DFT results

[DFT (r2SCAN)] V3Y2K3O12 (Ia-3d, cubic): density = 3.56 g/cm³, energy above competing phases = 15 meV/atom, cohesive energy = 5.86 eV/atom
[DFT (r2SCAN)] CuLaTe2 (P2_1/c, monoclinic): density = 6.70 g/cm³, energy above competing phases = 31 meV/atom, cohesive energy = 4.28 eV/atom
[DFT (r2SCAN)] AgI (silver monoiodide) (Pmmn, orthorhombic): density = 5.65 g/cm³, energy above competing phases = 26 meV/atom, cohesive energy = 2.35 eV/atom [experimental value: AgI (phase not stated): density 5.68 g/cm³ (298 K), cohesive energy 108.3 kcal/mol]
[r2SCAN+rVV10] 6R-TaS2 (R3m): density = 7.01 g/cm³, energy above competing phases = 12 meV/atom, cohesive energy = 6.03 eV/atom, states at Fermi level = 0.54 per eV per atom [experimental value: TaS2 (phase not stated): density 6.9 g/cm³, cohesive energy 5.87 eV per atom]
[r2SCAN+U] ScNiF7 (P2_1, monoclinic): density = 3.80 g/cm³, energy above competing phases = 24 meV/atom
[DFT (r2SCAN)] Ti3Ta3Al2C4 (P3m1): density = 8.403 g/cm³, mean distance to the nearest neighbour = 2.259 Å, lattice constant a = 3.100 Å, lattice constant c = 18.73 Å, mean distance from the Ta site to its first shell of neighbours = 2.190 Å
[DFT-PBEsol] sphalerite-type cadmium(II) selenide: density = 5.628 g/cm³, mean distance to the nearest neighbour = 2.637 Å, lattice constant a = 6.090 Å, mean distance from the Se site to its 4 nearest neighbours = 2.637 Å [experimental value: density 5.74 g/cm³ (zincblende, 300 K), a = 6.05 Å (sphalerite, 298 K)]
[DFT (r2SCAN)] NiLa (Cmcm, orthorhombic): density = 7.22 g/cm³, energy above competing phases = -15 meV/atom, cohesive energy = 4.56 eV/atom, states at Fermi level = 0.79 per eV per atom
[r2SCAN+rVV10] LiGaS2 (lithium gallium disulfide) (I-42d, tetragonal): density = 2.96 g/cm³, energy above competing phases = -97 meV/atom [experimental value: LiGaS2 (Pna21): density 2.94 g/cm³ (calculated X-ray density)]
[DFT (r2SCAN)] RuSrH8 (I4mm, tetragonal), spin-unpolarized: density = 3.54 g/cm³, cohesive energy = 2.97 eV/atom
[DFT-PBEsol] PdHf2H2 (I4/mmm, tetragonal): density = 12.68 g/cm³, states at Fermi level = 0.66 per eV per atom
[DFT (r2SCAN)] CuPdH (P4/mmm, tetragonal): density = 9.64 g/cm³, energy above competing phases = 29 meV/atom, states at Fermi level = 0.16 per eV per atom
[DFT (r2SCAN)] NbP (niobium monophosphide) (I4_1md, tetragonal): density = 6.44 g/cm³, energy above competing phases = -166 meV/atom, cohesive energy = 6.02 eV/atom, states at Fermi level = 0.05 per eV per atom [experimental value: density 6.48 g/cm³ (β)]
[DFT (r2SCAN)] GeS (P63mc): density = 2.98 g/cm³, energy above competing phases = 107 meV/atom, cohesive energy = 3.61 eV/atom [experimental value: GeS (Pnma): cohesive energy 715 kJ/mol (heats of formation); GeS (amorphous): density 3.31 g/cm³]
[r2SCAN+rVV10] Cs2GeI2Br4 (I4/mmm, tetragonal): density = 4.66 g/cm³, energy above competing phases = 19 meV/atom, cohesive energy = 2.78 eV/atom
[DFT (r2SCAN)] MgHfF6 (Fm-3m): density = 4.18 g/cm³, energy above competing phases = -10 meV/atom, cohesive energy = 5.66 eV/atom
[DFT (r2SCAN)] HfAu2Sn (Fm-3m): density = 14.59 g/cm³, mean distance to the nearest neighbour = 2.945 Å, lattice constant a = 6.801 Å, mean distance from the Au site to its 8 nearest neighbours = 2.945 Å
[DFT-PBEsol] cubic Laves phase LuAl2 (Fd-3m): density = 6.733 g/cm³, mean distance to the nearest neighbour = 2.869 Å, lattice constant a = 7.673 Å, mean distance from the Al site to its 6 nearest neighbours = 2.713 Å [experimental value: density 6.552 g/cm³ (X-ray density), a = 7.742 Å (powder XRD)]
[DFT (r2SCAN)] Hf2CuS4 (Fd-3m, cubic): density = 6.63 g/cm³, energy above competing phases = 34 meV/atom, cohesive energy = 5.58 eV/atom, states at Fermi level = 0.35 per eV per atom
[DFT (r2SCAN)] Nb4Ti8Mg6N17 (I4_1/a, tetragonal), spin-unpolarized: density = 5.30 g/cm³, cohesive energy = 5.92 eV/atom, states at Fermi level = 0.347 per eV per atom
[r2SCAN+rVV10] K2NiF4-type K2CoF4 (I4/mmm): density = 3.36 g/cm³, energy above competing phases = -8 meV/atom, cohesive energy = 4.23 eV/atom [experimental value: density 3.22 g/cm³]
[DFT (r2SCAN)] Mg3ScBN4 (Cmcm): density = 3.11 g/cm³, energy above competing phases = 70 meV/atom, cohesive energy = 5.07 eV/atom
[DFT (r2SCAN)] Pa2BaO6 (Fm-3m, cubic): density = 7.02 g/cm³, energy above competing phases = 111 meV/atom, cohesive energy = 7.18 eV/atom
[DFT (r2SCAN)] TlAlF4 (thallium tetrafluoroaluminate) (P2/c, monoclinic): density = 5.17 g/cm³, energy above competing phases = 69 meV/atom, cohesive energy = 4.73 eV/atom [experimental value: TlAlF4 (phase not stated): density 6.1 g/cm³]